| formula | space group | system | method | remark | result | observed |
|---|---|---|---|---|---|---|
| L12 Ir3Ti | - | at 2 GPa | HISS | - | volume 13.9 Å³/atom | Ir3Ti (Pm-3m) at ambient pressure: volume 14.21 Å³/atom (diffraction) |
| monoclinic YBa2Se3 | C2/m | at 300 K | r2SCAN+rVV10 | metallic, and in good metals electrons carry most of the heat; the lattice part leaves out scattering by electrons, so may be too high | lattice thermal conductivity 5.6 W/mK; lattice thermal conductivity without isotope scattering 5.7 W/mK; phonon thermal conductivity for a grain size of 100 nm 3.6 W/mK; lattice thermal diffusivity 4.3 mm²/s; volumetric heat capacity at constant volume 1.31 MJ/(m³ K); C_v-weighted anharmonic phonon linewidth as % of frequency 0.81 | - |
| cubic zirconium dodecaboride | Fm-3m | - | HSEsol | - | bulk modulus 250 GPa | bulk modulus 234 GPa (from elastic constants measured at low temperature) |
| monoclinic GaZnHf | C2/m | - | DFT-r2SCAN | - | average volume of hafnium atoms by Bader partitioning 15.6 Å³; average volume of zinc atoms by Bader partitioning 15.8 Å³; average volume of gallium atoms by Bader partitioning 18.3 Å³ | - |
| tetragonal NiHf2(2 1 1) surface | I4/mcm | no spin | DFT-r2SCAN | - | surface energy 2.02 J/m2 | - |
| cubic AlLiCs2F6 | Fm-3m | - | DFT-r2SCAN | - | density 4.50 g/cm3; formation energy with respect to competing phases 77 meV per atom; cohesive energy of the solid 4.56 eV/atom | - |
| orthorhombic Sb4Se3S3 | Pmc21 | sulfur-on-antimony antisite (S_Sb), site 2b at 0.5 0.21 0.62 | r2SCAN+rVV10 with HSE06 band edges | further charges may be stable | zero-phonon line (ZPL) for electron capture at q = +1 0.78 eV; structural relaxation energy after a defect of charge +1 captures an electron 0.84 eV; ⟨ħω⟩ (e⁻ capture, initial q = +1) 10 meV; HR factor S, lower limit (e⁻ capture, charge state +1) 81.2; classical ΔE_b for nonradiative electron capture at charge +1 0.00 eV | - |
| I4/mmm ZrH2(101) on I-42d AgAlTe2(110), fit 2 | - | - | r2SCAN+rVV10 | - | minimum interfacial distance 1.98 Å; interfacial dipole energy -0.412 eV | - |
| a-ZnSnO3 | - | germanium incorporated on the zinc site (Ge_Zn), mean over sites | DFT-HSE06 | this method missed its lab check; a learned potential made the glass; only 2 of 6 sites gave a value | vertical charge transition level above the VBM, charge 0 to +1 0.29 eV; vertical charge transition level below the CBM, charge 0 to +1 2.16 eV | - |
| chalcopyrite MgSiP2 | I-42d | at 1.5 GPa | DFT-PBEsol | - | minimum optical phonon frequency ω_min at the Γ point (imaginary modes negative) 110.3 cm⁻¹; average κ_L at 300 K 15.38 W/mK; lattice contribution to the thermal conductivity normal to the c axis at 300 K 15.96 W/mK; c-axis lattice thermal conductivity at 300 K 14.23 W/mK; average κ_L at 300 K (isotopically pure) 15.65 W/mK | - |
| trigonal AlIn5P4As2 | P3m1 | on the lattice of In5AlP4Sb2 | DFT-HSE06 | - | theoretical energy gap 0.64 eV | - |
| orthorhombic Sn2CaO4(1 1 0) surface | Imma | terminated by a half layer of Sn, with O beneath, from the bulk band edges | DFT-HSE06 | - | surface EA 2.21 eV | - |
| GaAl(PO4)2 | C2 | - | DFT-r2SCAN | - | E_above_hull 8 meV per atom; cohesive energy of the solid 5.57 eV/atom; density 2.78 g/cm3 | - |
| tetragonal Rh4NiNb4 | I4/mmm | - | DFT-r2SCAN | elastically unstable | elastic modulus c11 248 GPa; elastic modulus c12 258 GPa; elastic modulus c13 200 GPa; elastic modulus c33 293 GPa; elastic modulus c44 112 GPa; elastic modulus c66 84.7 GPa | - |
| orthorhombic Ir4Zr3Sc | Pmmm | - | DFT-r2SCAN | - | R at λ = 450 nm 46 %; R at λ = 550 nm 51 %; R at λ = 633 nm 53 %; R at λ = 650 nm 54 % | - |
| cubic Naples yellow | - | - | DFT-r2SCAN | - | total spin magnetic moment with spin-orbit coupling 0.22 μB per formula unit | - |
| rhombohedral MoVF6 | R-3 | at 600 K | r2SCAN+U | - | κ_L along a in a single 100 nm grain 3.5 W/mK; lattice contribution to the thermal conductivity along b within one grain of size 100 nm 3.5 W/mK; lattice contribution to the thermal conductivity along c within one grain of size 100 nm 4.8 W/mK | - |
| rhombohedral RhAgS2 | R-3m | on the lattice of AuRhS2 | HISS | - | theoretical energy gap 2.31 eV | - |
| hexagonal zinc telluride | P63mc | +3.38% shear strain between [1-100] and [11-20] | DFT-r2SCAN | - | strain energy E_s 2.510 meV per atom; shearing stress (τ) 0.834 GPa | - |
| Ba6Bi2PSe | P21/c | - | r2SCAN+rVV10 | - | 5d-projected local density of states at the Fermi level per eV per barium atom 0.42; 6s-projected local density of states at the Fermi level per eV per bismuth atom 0.014; 6p-projected local density of states at the Fermi level per eV per bismuth atom 0.10; 3p-projected local density of states at the Fermi level per eV per phosphorus atom 0.052; 4p-projected local density of states at the Fermi level per eV per selenium atom 0.032 | - |
| tetragonal Ni12Mn3Si | P4/mmm | - | DFT-r2SCAN | - | shear modulus 100 GPa; Young's modulus E 257 GPa; Poisson ratio 0.28; density 8.47 g/cm3; incompressibility K 197 GPa; universal anisotropy factor A_U 1.1 | - |
| rhombohedral GaIn6As6Sb | R3m | +3.6% biaxial strain in the (0001) plane, other dimensions held | DFT-r2SCAN | - | average distance from each atom to its closest neighbor 2.677 Å; smallest first-neighbour distance of indium 2.666 Å; longest In bond length in the first coordination shell 2.803 Å | - |
| triclinic V3UO10 | P-1 | - | r2SCAN+U | - | E_above_hull 0.0 meV per atom; density 5.37 g/cm3 | - |
| Cd5BeS5Se | Cm | - | DFT-PBEsol | - | volume 23.3 Å³/atom | - |
| rhombohedral Sn4SiGe5 | R3m | at 0.5 GPa | DFT-PBEsol | - | minimum optical phonon frequency ω_min at the Γ point (imaginary modes negative) 28.09 cm⁻¹ | - |
| rhombohedral Ga3Cs3SbAs2H3 | R3 | - | DFT-PBEsol | doubtful | static relative permittivity 12.8 | - |
| monoclinic Sr2CuP2O8 | C2/m | - | DFT-r2SCAN | - | E_form -2.69 eV/atom | - |
| trigonal MoW3Se4S4 | P3m1 | - | r2SCAN+rVV10 | - | E_above_hull 14 meV per atom; cohesive energy of the solid 5.31 eV/atom; density 7.81 g/cm3; ΔH_f (incl. SOC) -0.768 eV/atom | - |
| monoclinic CsTlN2O6 | C2/c | - | DFT-r2SCAN | - | E_form -0.81 eV/atom | - |
| AgCd2AlSe4 | I-42m | at 300 K | r2SCAN+rVV10 | - | phonon thermal conductivity along the a axis 1.6 W/mK; lattice thermal conductivity κ_l in the b direction 1.6 W/mK; phonon thermal conductivity parallel to c 1.7 W/mK | - |
| MnFe2PdPt2 | P4mm | - | DFT-PBEsol | not the ground state | net magnetization 1.78 μB/atom | - |
| triclinic (C4H10N2)(C6H6O2) | P-1 | - | r2SCAN+rVV10 | - | closest H–N contact distance 1.02 Å; closest H–O contact distance 1.03 Å; closest C–H contact distance 1.08 Å; closest C–O contact distance 1.35 Å | - |